Computed values

CaPd3 [Pm-3m]; DFT-r2SCAN; atomic volume 17.1 Å³ per atom
NiMnTi2O6 [P1]; r2SCAN+U; theoretical smallest direct band-gap energy Eg,dir 1.83 eV
Zr4TiBi3 [Cmcm]; DFT-PBE; magnetization M 0.00 μB per atom
barium monoferrite (BaFe2O4) [Ama2, orthorhombic]; r2SCAN+U; mass density 4.56 g/cc; E_compound − E_competing phases 6 meV per atom [experiment: BaFe2O4 (hexagonal, P63/mmc): density 4.78 g/cm³ (298 K, X-ray)]
CaPb [Cmcm]; DFT-r2SCAN; formation energy -0.66 eV/atom [experiment: CaPb (P4/mmm): formation enthalpy -119.7 kJ/mol]
MnCo3 [P4/mmm, tetragonal]; SevenNet-l3i5 (machine-learned potential); atomic volume 10.2 Å³ per atom
niobium hemicarbide (Nb2C) [P-3m1, trigonal], at 12 GPa; WC; density of states within about 0.2 eV of the Fermi energy 0.491 states/eV per atom; average electron speed at the Fermi level 3.206 10⁵ m/s
lithium iodide (LiI) [P6_3/mmc, hexagonal]; DFT-PBEsol (remark: without LO-TO splitting); highest-frequency Γ mode without LO–TO splitting 342 cm-1 [experiment: LiI (Fm-3m): highest zone-centre phonon 144 cm⁻¹ (film, far-infrared transmission)]
Pt2TeI6 [P-1, triclinic]; DFT-HSE06; theoretical smallest direct band-gap energy Eg,dir 1.42 eV
Ac2NiMnO6 [Fm-3m]; r2SCAN+U fit to orders, Monte Carlo; TC (energy-mapping method) 348 K
NdSbTe [P4/nmm]; PBEsol, Reuss's bound at 300 K; PBEsol Reuss bulk modulus KR at 300 K 62.3 GPa
Cs2SnO2 [P2_12_12_1, orthorhombic]; DFT-HSE06; theoretical smallest direct band-gap energy Eg,dir 2.88 eV
AgFeCrF7 [Cc, monoclinic]; r2SCAN+rVV10; mass density 4.67 g/cc; E_compound − E_competing phases 11 meV per atom
AgHg2AsCl2 [I-42d]; DFT-r2SCAN; mh* along the heaviest direction 1.63 m_0; energy separation between the highest and second-highest valence bands at the VBM k-point 0.56 eV; closest approach in energy of the next band to the lowest conduction band in the vicinity of the CBM 2.62 eV; smallest energy separation to the next band among states near the valence band maximum 0.48 eV; absolute CBM offset between spin channels 0.00 eV; absolute VBM offset between spin channels 0.00 eV
Mn2Fe3VO8 [C2/m, monoclinic]; r2SCAN+U; mass density 3.73 g/cc
RbSbTe2 [R-3m]; r2SCAN+rVV10; atomic volume 36.8 Å³ per atom